r2SCAN+rVV10 gives VPbO$_3$Cl (space group Pnma) an electric field gradient V$_{zz}$ at Pb of -4.95 ×10²¹ V/m², an asymmetry parameter of the electric field gradient at Pb of 0.25, an electric field gradient V$_{zz}$ at V of 2.23 ×10²¹ V/m², an asymmetry parameter of the electric field gradient at V of 0.27, a modulus of the vanadium nuclear quadrupole coupling e²Qq/h of 2.80 MHz and a highest-frequency V NQR line of 0.596 MHz.
r2SCAN predicts that Au$_2$Mg$_5$Y (space group Immm) has a DOS at the Fermi level (SOC included) of 0.47 per eV per atom.
HSEsol+SOC predicts that Zn$_3$La$_2$ (space group P-3m1) has a density of states within about 0.2 eV of the Fermi energy of 0.663 states/eV per atom.
r2SCAN predicts that TcBaO$_4$ (space group I4$_1$/a) has a ΔE$_f$ of -2.25 eV/atom.
r2SCAN gives InLa$_6$Sb (space group P4/mmm) a ΔE$_f$ of -0.55 eV/atom.
r2SCAN gives chalcopyrite-type LiPN$_2$ a volume of 9.3 A^3/atom. Measurements on it find a volume of 9.31 Å³/atom (diffraction).
r2SCAN+rVV10 gives SnGe$_2$Te$_3$ (space group Immm) a DOS at the Fermi level (SOC included) of 0.004 per eV per atom.
r2SCAN predicts that wurtz-stannite CdAg$_2$GeS$_4$ has an isotropic average of the static dielectric tensor of 9.3, a mean energy ⟨ħω⟩ of the polar phonon modes of 30 meV and an average phonon energy ⟨ħω⟩ of 22 meV.
r2SCAN+U gives MnP$_2$O$_6$ (space group C2/c) a shear modulus of 38.8 GPa, a modulus of elasticity of 99.7 GPa, a Poisson coefficient of 0.28, a density ρ of 3.24 g/cc, a bulk modulus of 75.4 GPa and an elastic anisotropy index Aᵁ of 0.98. When MnP2O6 (amorphous) is measured, the density is 2.92 g/cm³ (melt-quenched glass).
r2SCAN predicts that Ir$_3$TbB$_2$ (space group P6/mmm) has an unscreened Drude ħω_p of 4.39 eV, a minimum unscreened plasma energy over polarizations of 3.37 eV, a solar energy absorption of an opaque layer of 44 %, a fraction of daylight transmitted by a 10-nm-thick film of 22 % and an average imaginary part of the interband relative permittivity (800–2500 nm) of 30.
r2SCAN gives Zn$_2$PdNb (space group P4/mmm) a niobium 4d density of states at the Fermi energy per eV per niobium atom of 0.88, a palladium 4d density of states at the Fermi energy per eV per palladium atom of 0.20 and a zinc 3d density of states at the Fermi energy per eV per zinc atom of 0.014.
r2SCAN predicts that Fe$_2$SiO$_4$ (space group R3m) has a ΔE$_f$ of -2.04 eV/atom. When Fe2SiO4 (Pnma) is measured, the formation enthalpy is -1478 kJ/mol, or -2.189 eV/atom (298.15 K, third-law analysis of measured equilibria and calorimetry).
r2SCAN+U predicts that WNb$_2$MnLi$_4$O$_{12}$ (space group P1) has an electric field gradient V$_{zz}$ at Mn of 1.73 ×10²¹ V/m², an asymmetry parameter of the electric field gradient at Mn of 0.14, a modulus of the manganese nuclear quadrupole coupling e²Qq/h of 13.8 MHz, a highest-frequency Mn NQR line of 4.12 MHz, an electric field gradient V$_{zz}$ at W of 9.43 ×10²¹ V/m² and an asymmetry parameter of the electric field gradient at W of 0.69.
HSE06 with spin-orbit coupling where it matters, averaged at 300 K, over all directions predicts that BiCa$_8$Li$_2$Na$_2$Sb$_3$O$_4$ (space group Pmmm) (carriers: both) has a HSE06 mean hole effective mass m$_h$* of 0.18 m_0.
r2SCAN predicts that the 99Ru Mössbauer spectrum of ZnPdRu$_2$Sc$_4$ (space group R-3m) has a ruthenium isomer shift referenced to metallic ruthenium of 0.06 mm/s, an e²qQ for Ru of -0.10 mm/s, an electric field gradient V$_{zz}$ at Ru of -1.32 ×10²¹ V/m² and an asymmetry parameter of the electric field gradient at Ru of 0.00.
r2SCAN gives In$_2$Ag$_3$Au$_4$ (space group C2/m) a density of states within about 0.4 eV of the Fermi energy of 0.286 states/eV per atom, a Hill-averaged shear modulus G$_H$ of 14.39 GPa, an isotropic Young's modulus in the Voigt–Reuss–Hill (VRH) scheme of 41.40 GPa, a Hill-averaged Poisson ratio of 0.438, a polycrystalline P-wave velocity of 3.110 km s⁻¹ and a polycrystalline transverse sound velocity of 1.031 km s⁻¹.
r2SCAN+rVV10 predicts that BeHg$_3$Se$_4$ (space group I-42m) has a m*$_{DOS}$,e of 0.04 m_0, a m*$_{DOS}$,h of 1.06 m_0, a smallest vertical gap to the next band up among states near the conduction band edge of 2.14 eV, an electron effective mass in the lightest direction of 0.04 m_0, an electron effective mass in the heaviest direction of 0.07 m_0 and an energy separation between the CBM and the opposite-spin conduction band edge of 0.00 eV.
r2SCAN+rVV10 predicts that HgRbCl$_3$ (space group Pnma) has a ΔE$_f$ of -1.41 eV/atom.
r2SCAN gives Co2NiGe (space group P4/mmm) a CIELAB lightness of 83, a redness (a*) of 3, a CIELAB b* (+ yellow, − blue) of 1 and a chroma C* of 3.
r2SCAN gives wurtz-kesterite SnZnLi$_2$Se$_4$ (remark: signs depend on the cell's orientation) an electro-optic coefficient r$_{23}$ of -0.48 pm/V, an electro-optic coefficient r$_{51}$ of 0.41 pm/V, an electro-optic coefficient r$_{13}$ of 0.26 pm/V and an electro-optic coefficient r$_{33}$ of 0.11 pm/V.
HSE06 gives PbSe(11-20) surface (space group P6$_3$/mmc) (6.3 Å thick layer) (remark: doubtful: it includes the strain energy of another functional's geometry) a surface energy σ of 0.48 J/m2.
PBEsol gives CrTa$_2$HfC$_3$ (space group R3m) (lattice fixed to that of HfTa$_2$NbC$_3$) a magnetic moment per atom of 0.23 μ_B/atom.
r2SCAN gives A15 Mo3Sn (space group Pm-3n) an electric field gradient V$_{zz}$ at Mo of 1.22 ×10²¹ V/m², an asymmetry parameter of the electric field gradient at Mo of 0.00, a modulus of the molybdenum nuclear quadrupole coupling e²Qq/h of 0.650 MHz, a highest-frequency Mo NQR line of 0.195 MHz and an electric field gradient V$_{zz}$ at Sn of 0.00 ×10²¹ V/m².
r2SCAN, for the best-conducting or the mean polarisation gives Ca2Tm5S8 (space group I4/mmm) a lowest plasmon energy (best-conducting or mean polarization) of 1.87 eV.